First-principles data

Pb2InRh3 (P6_3/mmc) was studied in r²SCAN+rVV10, where its volume equals 20.2 Å³ per atom.
Within DFT-r2SCAN, LaYIr4 (R-3m) is found to have a bulk modulus of 199 GPa.
Within SevenNet-l3i5 (machine-learned potential), HgNaF2 (R-3m) (remark: doubtful: it relaxed to a cell whose proportions differ from the given one's by over 8%) is found to have a lowest optical phonon at the zone centre (negative if imaginary) of -34.44 cm⁻¹.
Cu2CsCl3 (Cmcm) was studied in r²SCAN+rVV10, where its volume equals 24.5 Å³ per atom. In the lab, it shows a volume of 26.32 Å³/atom (diffraction).
Within RPBE energies in a Boltzmann average over cells with 0 to 3 CO, the Ru/Re(0001) overlayer system at 100 °C with −2% applied strain is found to have a CO coverage of 0.26 ML.
TiMg2O4 (Pnma) was studied in DD-r²SCANH, where its computed band gap equals 7.70 eV.
Within DFT-PBE, LiNbO3-type SnMgO3 is found to have a volume of 11.5 Å³ per atom.
La2Mn2Ti2O11 (Cm) was studied in DFT-r2SCAN, where its density equals 5.60 g/cm³, its energy above competing phases equals 47 meV/atom and its cohesive energy equals 6.25 eV/atom.
MgCdIn4Se8 (F-43m) was studied in DFT-r2SCAN, where its density equals 5.52 g/cm³, its energy above competing phases equals 21 meV/atom and its cohesive energy equals 3.14 eV/atom.
CdLi2SiO4 (Pnma) (temperature: 300) was studied in DFT-r2SCAN, where its lattice thermal conductivity in its best direction at 300 K by the Boltzmann equation in r2SCAN equals 8.78 W/(m K), its mean lattice thermal conductivity with one isotope of each element at 300 K by the Boltzmann equation in r2SCAN equals 6.51 W/(m K), its share of the heat-carrying phonons' scattering that is by four-phonon collisions at 300 K by the Boltzmann equation in r2SCAN equals 7 % and its free path beyond which half of the heat is carried at 300 K by the Boltzmann equation in r2SCAN equals 58.9 nm.
ScLuP2O8 (I-4m2) was studied in AM05, where its energy of formation equals -3.07 eV per atom.
AlNiIrTa (P4mm) was studied in DFT-PBEsol, where its lowest optical phonon at the zone centre (negative if imaginary) equals 128.0 cm⁻¹.